First-principles data

PBEsol run on fcc Ca [Fm3̄m, cubic], biaxial ε∥ = -4.5%, (001) plane (remark: doubtful) finished: basal-plane ρe-ph at 300 K = 13.68 μΩ cm, 300 K lattice-scattering resistivity along c = 13.21 μΩ cm, electron-phonon coupling constant λ = 0.170, 300 K electron mean free path = 14.01 nm; vs measured: unstrained Ca (Fm-3m): resistivity = 3.36 μΩ cm (293 K); unstrained Ca (fcc, Fm-3m): resistivity = 3.6 μΩ cm (295 K)
PBEsol run on CaIn₂ [P6₃/mmc, hexagonal] finished: basal-plane ρe-ph at 300 K = 21.21 μΩ cm, 300 K lattice-scattering resistivity along c = 48.43 μΩ cm, electron-phonon coupling constant λ = 0.143, 300 K electron mean free path = 22.61 nm
PBEsol run on AlAg [R3̄m, rhombohedral], in the AlCu lattice finished: basal-plane ρe-ph at 300 K = 4.897 μΩ cm, 300 K lattice-scattering resistivity along c = 5.041 μΩ cm, electron-phonon coupling constant λ = 0.254, 300 K electron mean free path = 19.97 nm
PBEsol run on GeP₃ [R3̄m, rhombohedral] finished: basal-plane ρe-ph at 300 K = 34.70 μΩ cm, 300 K lattice-scattering resistivity along c = 15.72 μΩ cm, electron-phonon coupling constant λ = 0.396, 300 K electron mean free path = 10.03 nm
r2SCAN run on WMo3 [P4/mmm] finished: basal-plane ρe-ph at 300 K = 6.311 μΩ cm, 300 K lattice-scattering resistivity along c = 6.699 μΩ cm, electron-phonon coupling constant λ = 0.371, 300 K electron mean free path = 13.11 nm
PBEsol run on CuAl2-type Ta₂Ni [I4/mcm, tetragonal] finished: basal-plane ρe-ph at 300 K = 52.76 μΩ cm, 300 K lattice-scattering resistivity along c = 36.91 μΩ cm, electron-phonon coupling constant λ = 0.618, 300 K electron mean free path = 2.454 nm
PBEsol run on Nb₄Al₂CN [P3̄m1, trigonal] (remark: doubtful) finished: basal-plane ρe-ph at 300 K = 21.79 μΩ cm, 300 K lattice-scattering resistivity along c = 131.3 μΩ cm, electron-phonon coupling constant λ = 0.610, 300 K electron mean free path = 6.273 nm
PBEsol run on Ag₃Sn [P3̄m1, trigonal] (remark: doubtful) finished: basal-plane ρe-ph at 300 K = 6.228 μΩ cm; vs measured: Ag3Sn (Cu3Ti type (oP8), Pmmn): resistivity = 12.5 μΩ cm
PBEsol run on shandite-type Ni₃Sn₂S₂ [R3̄m, rhombohedral], +2.4% uniaxial strain parallel to [0001] finished: basal-plane ρe-ph at 300 K = 40.84 μΩ cm, 300 K lattice-scattering resistivity along c = 84.14 μΩ cm, electron-phonon coupling constant λ = 0.477, 300 K electron mean free path = 4.965 nm; vs measured: unstrained Ni3Sn2S2 (R-3m): resistivity = 40 μΩ cm (polycrystal, 98% dense, 300 K, Linseis LSR3-800)
PBEsol run on Pt, biaxial ε∥ = -3%, (001) plane finished: basal-plane ρe-ph at 300 K = 8.101 μΩ cm, 300 K lattice-scattering resistivity along c = 7.705 μΩ cm, electron-phonon coupling constant λ = 0.579, 300 K electron mean free path = 5.857 nm; vs measured: unstrained Pt (Fm-3m): electron–phonon coupling constant = 0.6 (empirical, from tunnelling, Tc and specific heat); unstrained Pt (face-centered cubic, Fm-3m): resistivity = 10.6 μΩ cm
PBEsol run on TaZrC₂ [P4/mmm, tetragonal] finished: basal-plane ρe-ph at 300 K = 18.19 μΩ cm, 300 K lattice-scattering resistivity along c = 14.49 μΩ cm, electron-phonon coupling constant λ = 0.580, 300 K electron mean free path = 6.338 nm
PBEsol run on α-Ta₂C, +1% uniaxial strain parallel to [0001] finished: basal-plane ρe-ph at 300 K = 16.46 μΩ cm, 300 K lattice-scattering resistivity along c = 13.43 μΩ cm, electron-phonon coupling constant λ = 0.178, 300 K electron mean free path = 17.80 nm; vs measured: unstrained Ta2C (P-3m1): resistivity = 49 μΩ cm (293 K)
PBEsol run on ScAuGe [P63mc] (remark: doubtful) finished: basal-plane ρe-ph at 300 K = 41.89 μΩ cm, 300 K lattice-scattering resistivity along c = 121.4 μΩ cm, electron-phonon coupling constant λ = 0.280, 300 K electron mean free path = 48.06 nm; vs measured: resistivity = 60 μΩ cm (polycrystal, 300 K)
PBEsol run on YRu₂Si₂ [I4/mmm, tetragonal], in the LaRu₂Si₂ lattice finished: basal-plane ρe-ph at 300 K = 22.82 μΩ cm, 300 K lattice-scattering resistivity along c = 13.50 μΩ cm, electron-phonon coupling constant λ = 0.308, 300 K electron mean free path = 7.815 nm
PBEsol run on hcp Ba [P6₃/mmc, hexagonal] (remark: doubtful) finished: basal-plane ρe-ph at 300 K = 57.46 μΩ cm, 300 K lattice-scattering resistivity along c = 84.79 μΩ cm; vs measured: Ba (Im-3m): resistivity = 34 μΩ cm (298 K)
PBEsol run on Hf2Pd [I4/mmm] finished: basal-plane ρe-ph at 300 K = 15.18 μΩ cm, 300 K lattice-scattering resistivity along c = 17.07 μΩ cm, electron-phonon coupling constant λ = 0.329, 300 K electron mean free path = 8.848 nm
r2SCAN run on LiAg [P6̄m2, hexagonal], in the LiPt lattice (remark: doubtful) finished: basal-plane ρe-ph at 300 K = 5.245 μΩ cm, electron-phonon coupling constant λ = 0.333, 300 K electron mean free path = 15.62 nm
r2SCAN run on bcc V, biaxial ε∥ = +1%, (001) plane (remark: doubtful) finished: basal-plane ρe-ph at 300 K = 31.62 μΩ cm, 300 K lattice-scattering resistivity along c = 30.90 μΩ cm, electron-phonon coupling constant λ = 1.907, 300 K electron mean free path = 1.310 nm; vs measured: unstrained V (Im-3m): resistivity = 19.9 μΩ cm (295 K, ideal, residual resistivity subtracted), resistivity = 20.4 μΩ cm (300 K), electron–phonon coupling constant = 0.82 (inversion of superconducting tunnelling spectra)
r2SCAN run on D022 TaAl₃ (remark: doubtful) finished: basal-plane ρe-ph at 300 K = 22.66 μΩ cm, 300 K lattice-scattering resistivity along c = 23.73 μΩ cm, electron-phonon coupling constant λ = 0.107, 300 K electron mean free path = 34.13 nm; vs measured: resistivity = 141.9 μΩ cm
r2SCAN run on rutile IrO₂ finished: basal-plane ρe-ph at 300 K = 7.439 μΩ cm, 300 K lattice-scattering resistivity along c = 12.46 μΩ cm, electron-phonon coupling constant λ = 0.168, 300 K electron mean free path = 15.39 nm; vs measured: resistivity = 28 μΩ cm (rutile, single crystal, in the basal plane, 300 K, resistivity), resistivity = 49 μΩ cm (rutile, single crystal, along c, 300 K, resistivity)
r2SCAN run on AlCu [R3̄m, rhombohedral] finished: basal-plane ρe-ph at 300 K = 5.310 μΩ cm, 300 K lattice-scattering resistivity along c = 6.098 μΩ cm, electron-phonon coupling constant λ = 0.308, 300 K electron mean free path = 15.88 nm; vs measured: AlCu (C2/m): resistivity = 8.7 μΩ cm (295 K); AlCu (body-centered orthorhombic): resistivity = 11.4 μΩ cm
r2SCAN run on Os [P63/mmc], at 6 GPa finished: basal-plane ρe-ph at 300 K = 7.965 μΩ cm, 300 K lattice-scattering resistivity along c = 5.307 μΩ cm, electron-phonon coupling constant λ = 0.421, 300 K electron mean free path = 8.802 nm; vs measured: Os (P63/mmc) at ambient pressure: resistivity = 8.1 μΩ cm (polycrystal, 273 K, handbook value), electron–phonon coupling constant = 0.39 (by McMillan's formula); Os (hexagonal, P63/mmc) at ambient pressure: resistivity = 9.5 μΩ cm (298 K)
PBEsol run on NaAlGa [P4/nmm] (remark: doubtful) finished: basal-plane ρe-ph at 300 K = 16.20 μΩ cm, electron-phonon coupling constant λ = 0.566, 300 K electron mean free path = 8.498 nm
PBEsol run on TiP-type ZrAs [P6₃/mmc, hexagonal] finished: basal-plane ρe-ph at 300 K = 27.06 μΩ cm, 300 K lattice-scattering resistivity along c = 40.20 μΩ cm, electron-phonon coupling constant λ = 0.206, 300 K electron mean free path = 9.743 nm; vs measured: resistivity = 393 μΩ cm (powder, 300 K, four-lead)